Task: estimate the a Pourbaix diagram (r2SCAN+D4, with tabulated energies of ions and oxides) result for orthorhombic BiSbSe3 (Pnma).
Answer: peak proportion of atoms other than oxygen and hydrogen passing into solution or the gas phase in the −0.7 to 0.7 V window at pH 7 80 %, V(O-containing solid products)/V(parent) at maximum ΔG_pbx over −0.7 to 0.7 V, pH 7 0.0 and worst-case Pourbaix instability (pH = 7, E = −0.7 to 0.7 V) 1.01 eV per atom

Q: What does a Pourbaix diagram (r2SCAN+rVV10, with tabulated energies of ions and oxides) give for Cs2 Ni3 Se4 (Fmmm)?
A: The peak proportion of atoms other than oxygen and hydrogen passing into solution or the gas phase in the −0.7 to 0.7 V window at pH 7 is 100 %, the V(O-containing solid products)/V(parent) at maximum ΔG_pbx over −0.7 to 0.7 V, pH 7 is 0.0 and the worst-case Pourbaix instability (pH = 7, E = −0.7 to 0.7 V) is 0.74 eV per atom.